DFT results

Formula & Symmetry & System & Method & Atomic volume [Å³ per atom] & measured \\
\hline
CsMg6Se6Br & Imm2 & - & r2SCANh & 28.4 & - \\
triclinic K$_{13}$Fe$_4$O$_{17}$ & P$\bar{1}$ & - & r2SCAN+U & 18.2 & - \\
hexagonal LuRhPb & P$\bar{6}$2m & - & r²SCAN & 20.9 & - \\
rutile iron dioxide & - & - & r²SCAN & 9.8 & FeO2 (P1): volume = 14.21 Å³/atom (diffraction) \\
monoclinic Ca$_2$FeN$_2$ & C2/m & - & GGA-PBE & 15.6 & - \\
trigonal MgZnO$_2$ & P3m1 & - & r²SCAN & 11.8 & - \\
3R-CaSi2 & R-3m & -1.2% uniaxial strain along [11-20] & r²SCAN & 22.3 & unstrained CaSi2 (P-3m1): volume = 22.25 Å³/atom (diffraction) \\
orthorhombic RbScZnPo$_3$ & Cmcm & - & r2SCAN+rVV10 & 33.8 & - \\
Heusler YCu$_2$In & - & - & LDA & 16.8 & volume = 17.98 Å³/atom (diffraction) \\
triclinic S$_3$O$_3$F$_{10}$ & P1 & - & r2SCAN+D4 & 13.4 & - \\
tetragonal ZrNb$_3$ & P4/nmm & - & GGA-PBEsol & 18.6 & - \\
2H-cuprous aluminate & - & - & r²SCAN & 9.9 & volume = 9.99 Å³/atom (diffraction) \\
triclinic CuSi$_2$P$_2$ & P1 & - & r²SCAN & 17.8 & - \\
monoclinic LiMn$_4$O$_5$ & P2 & - & r2SCAN+U & 12.2 & - \\
Al5GaN6 & P31m & -3% uniaxial strain along [0001] & PET-OMat-S (machine-learned potential) & 10.6 & - \\
hexagonal diamond silicon & P6$_3$/mmc & under uniaxial strain of +2.4% in the [11$\bar{2}$0] direction & PET-OMAD-S (machine-learned potential) & 20.3 & unstrained Si (Fd-3m): volume = 20.02 Å³/atom (diffraction) \\
fluorite-type AuGa$_2$ & - & - & WC & 19.0 & volume = 18.57 Å³/atom (diffraction) \\
tetragonal BaMg$_2$SnBi & P4/nmm & - & r2SCAN+rVV10 & 30.2 & - \\
hexagonal TaVN$_2$ & P$\bar{6}$m2 & - & GGA-PBEsol & 9.6 & - \\
monoclinic selenium & C2/m & - & r2SCAN+D3 & 25.7 & Se (P21/c): volume = 29.25 Å³/atom (150 K, diffraction) \\
γ-TiCu & P4/nmm & - & PET-OMat-S (machine-learned potential) & 14.3 & volume = 14.22 Å³/atom (diffraction) \\
NbMo & P4/nmm & 4 + 4 superlattice & vdW-DF2 & 17.9 & - \\
tetragonal copper selenate & P4/n & - & r²SCAN & 14.8 & - \\
SrCa5Sn3 & P3m1 & - & r²SCAN & 37.0 & - \\
NaIrIn2 & Cmcm & - & r²SCAN & 21.7 & - \\
tetragonal TlCu$_2$Te$_2$ & I4/mmm & - & r²SCAN & 25.0 & - \\
monoclinic Fe$_2$OI$_4$ & C2/m & - & r2SCAN+rVV10 & 35.1 & - \\
tetragonal Na$_4$Li$_2$SnO$_5$ & I4mm & - & r2SCAN+rVV10 & 11.3 & - \\
CaAg2Au3 & P6/mmm & - & r²SCAN & 20.6 & - \\
BaCd2Sb2 & P-3m1 & - & GGA-PBE & 33.7 & - \\
cubic Rh$_3$Sn & Pm$\bar{3}$m & - & GGA-PBE & 15.5 & - \\
Cd6Ga7Nb3O24 & R-3c & - & r²SCAN & 12.1 & - \\